DFT results

Eu2AgSi3 [Fddd, orthorhombic]
functional: r²SCAN
cell volume per atom: 22.2 Å³ per atom
observed: volume = 22.85 Å³/atom (diffraction)

Cd2TeSe [I-42d], Se vacancy
functional: HSE
remark: further charges may be stable
charge-state transition level (+2/0) referenced to the VBM: 1.03 eV
charge-state transition level (+2/0) under the CBM: 0.43 eV

ZnGe2F6 [C2/c]
functional: r2SCAN+rVV10 shifted to the HSE06 gap
refractive index for 589 nm light polarised parallel to the b-axis: 1.58
RI (λ = 589 nm, ⊥ ab plane): 1.59
a-axis refractive index at 589 nm: 1.61

Y2Cu2O2TeSe [P4mm]
functional: r²SCAN
position of the strongest Raman peak: 61 cm⁻¹
area % of the strongest Raman peak: 36
scattering efficiency of the strongest Raman line: 790 ×10⁻⁹ per cm per sr
spectrally integrated Raman efficiency (all bands): 2200 ×10⁻⁹ per cm per sr
mean optical dielectric constant: 7.51

ZrRu6P4 [P-6m2, hexagonal], Mössbauer signal from 99Ru nuclei
functional: r²SCAN
average isomer shift relative to Ru metal: -0.42 mm/s

LaPbO2Cl [I4mm, tetragonal]
functional: SevenNet-l3i5 (machine-learned potential)
cell volume per atom: 22.4 Å³ per atom

bismuth vanadium tetraoxide [C2, monoclinic]
functional: r²SCAN
stiffness coefficient c46: -4.8 GPa

Sr6ZrO8 [Fm-3m, cubic]
functional: r²SCAN
per-atom electron population of the occupied Zr(4d) states: 1.8
centroid of the occupied Zr 4d PDOS (E_VBM = 0): -1.93 eV
per-atom electron population of the occupied O(2p) states: 5.3
centroid of the occupied O 2p PDOS (E_VBM = 0): -0.96 eV

Nb6PdRh [Pm-3, cubic]
functional: optPBE-vdW
enthalpy of formation: -0.21 eV per atom

VNiIr6 [Fmmm]
functional: r²SCAN
enthalpy of formation: -0.19 eV per atom

Ca2Pd3ZnAs4 [P-4m2, tetragonal]
functional: r²SCAN
hyperbolic window width: 0.00 eV
average interband dielectric loss factor ε″ over the 800–2500 nm band: 30

(100)-oriented Cu3Al5 surface [C2/m, monoclinic], 9.2-Å-thick slab
functional: AM05
remark: doubtful
D(E) averaged from about 0.2 eV below to about 0.2 eV above EF: 0.260 states/eV per atom

zinc-blende HgSe [F-43m]
functional: OFR2
longitudinal wave velocity vl: 2.92 km s⁻¹
transverse sound velocity vt: 1.27 km s⁻¹
Debye temperature: 137 K
observed: Debye temperature = 151 K (from elastic constants, 10 MHz pulse-echo elastic constants)

Pmmn RuB2(001) on I41md NbAs(001)
functional: r2SCAN+rVV10
minimum distance across the interface d_min: 2.29 Å

(012)-oriented Ni3PtSi4 surface [P21/m, monoclinic], non-spin-polarized
functional: r²SCAN
workfunction: 4.85 eV

Y3AgIn5 [P-62m, hexagonal]
functional: r²SCAN
worst-axis ρ0λ: 26.1 ×10⁻¹⁶ Ω m²

TaIrSn [F-43m, cubic]
functional: HSE
computed direct band gap: 2.34 eV
density: 13.86 g/cm³
energy relative to competing phases: -194 meV atom⁻¹
observed: smallest direct gap = 2.4 eV (powder, diffuse reflectance)

BaSeO3 [P21/m]
functional: r²SCAN
dE_g/dP: -31.3 meV/GPa
computed band gap volume deformation potential: 1.51 eV
computed hydrostatic deformation potential of the lowest direct gap (dE/d ln V): 1.51 eV
bulk modulus: 48.5 GPa

LaVGe3 [P63/mmc]
functional: r²SCAN
linear strain along a (%) per 1% increase in volume: 0.27
percentage change in lattice constant c for a volume change of 1%: 0.46

TaNiPd [Cmcm, orthorhombic]
functional: r²SCAN
shortest Ta–Ni bond length: 2.55 Å
shortest Ni–Pd bond length: 2.69 Å

La2Ag2SnSi [P3m1, trigonal]
functional: r²SCAN
negative of the ratio of the real to the imaginary part of the permittivity at 633 nm: 0.01
solar absorptance of an opaque sample: 48 %
visible light transmission (VLT) through a 10 nm film: 28 %
hyperbolic window width: 0.00 eV
average interband dielectric loss factor ε″ over the 800–2500 nm band: 21

AcZn2PN4 [I-42m], +2.25% biaxial strain in the (100) plane, other dimensions held
functional: r²SCAN
minimum optical phonon frequency ω_min at the Γ point (imaginary modes negative): 133.3 cm⁻¹
average electronic part of the relative permittivity: 6.198
long-wavelength refractive index n∞ averaged over polarisation directions: 2.490

LiHfPtAl [F-43m]
functional: r²SCAN
cell volume per atom: 16.1 Å³ per atom

In4GaN5 [P21]
functional: r²SCAN
elastic shear modulus: 64 GPa
tensile modulus: 169 GPa

gallium(III) antimonide [P42/mnm, tetragonal]
functional: r2SCAN + SOC
electronic band gap at the r2SCAN+SOC level: 0.21 eV
observed: GaSb (zincblende, F-43m): band gap = 0.81 eV (4 K)

vanadium(IV) sulfide [P-3m1, trigonal], fixed SeS2 cell
functional: LDA+SOC
total magnetic moment per atom: 0.34 Bohr magnetons per atom

ScNi4Rh [F-43m, cubic]
functional: r²SCAN
volume dependence of the magnetic moment, ∂ln m/∂ln V: 1.47
bulk modulus: 187 GPa

(201)-oriented Y2Pd2In surface [P4/mbm, tetragonal], Pd termination above Y
functional: r²SCAN
vertical relaxation of surface palladium (negative towards the centre of the slab): -0.20 Å

LiMnNpS4 [C2/c, monoclinic]
functional: HSE
computed direct band gap: 0.97 eV

CsNaPtH2 [R3m, rhombohedral]
functional: GGA-PBEsol
remark: doubtful: two programs disagree under PBEsol
directionally averaged hole effective mass (harmonic mean): 7.265 m_0

C13H20BNO2 [P-1, triclinic]
functional: r2SCAN+rVV10
cell volume per atom: 8.0 Å³ per atom

Bi3GaS6 [Cmc21, orthorhombic], N atom occupying a S lattice site, 8b (0.16 0.24 0.78), allowed μi giving the lowest defect E_form
functional: r2SCAN+rVV10 with HSE06 band edges
formation energy with the Fermi level at midgap: 2.72 eV